At1 Cs1 O6 Pt1 [P312, No. 149]; DFT (r2SCAN); energy offset between the first and second valence bands 0.04 eV
Ge1 O7 Ti3 [P21/m, No. 11]; GW (G0W0@r2SCAN); calculated minimum vertical gap between the valence and conduction bands 3.79 eV; spectral weight of the quasiparticle peak at the VBM 0.75; QP weight at the CBM 0.73; calculated SOC-corrected band gap 3.38 eV; calculated minimum direct band gap with spin-orbit coupling 3.79 eV
Bi1 Ca1 Pt4 [F-43m, No. 216]; DFT (r2SCAN); nearest-neighbour spacing d(Pt–Pt) 2.71 angstrom; nearest-neighbour bond length d(Ca–Pt) 3.18 angstrom; nearest-neighbour bond length d(Pt–Bi) 3.18 angstrom
C14H17NO3 [P-1, No. 2]; r2SCAN+rVV10; mean atomic volume 8.6 A^3/atom
B4 C1 Cl6 O1 [R3m, No. 160], at 1 GPa; r2SCAN+D3(BJ) (remark: doubtful); harmonic mean of the directional hole effective masses 5.754 m_0
NaCl-type tin monotelluride; DFT (r2SCAN); mean atomic volume 32.3 A^3/atom; vs experimental value: volume = 31.45 Å³/atom (diffraction)
B1 Ga1 P4 Sc2 [Pm, No. 6]; DFT (r2SCAN); mean atomic volume 17.4 A^3/atom
Ge1 Mn2 Ru1 [F-43m, No. 216]; r2SCAN+DMFT at 600 K with a fixed double counting; share of the density of states projected onto magnetic ions at the poorer gap edge in dynamical mean-field theory (0 if there is no gap or a wide band sets it) 0.00 %
Co2 K1 S2 [I4/mmm, No. 139]; DFT (r2SCAN); shear modulus 30.4 GPa; Young modulus 76.5 GPa; Poisson's ratio ν 0.26; ρ_calc 3.98 g cm⁻³; bulk modulus 51.3 GPa; A^U 0.49
BaPd2Ge [Pnma]; DFT (r2SCAN); shear modulus 24 GPa; Young modulus 65 GPa
Ag1 O1 Sb1 Se1 [P4/nmm, No. 129]; DFT (r2SCAN); number of electrons in occupied 4d states per Ag atom 9.8; band center ε_4d − E_VBM of occupied Ag states -4.20 eV; number of electrons in occupied 5s states per Sb atom 1.8; band center ε_5s − E_VBM of occupied Sb states -8.12 eV; number of electrons in occupied 5p states per Sb atom 1.6; band center ε_5p − E_VBM of occupied Sb states -4.93 eV
LaGaO2S [P4mm]; MGGAC; calculated minimum vertical band gap 2.346 eV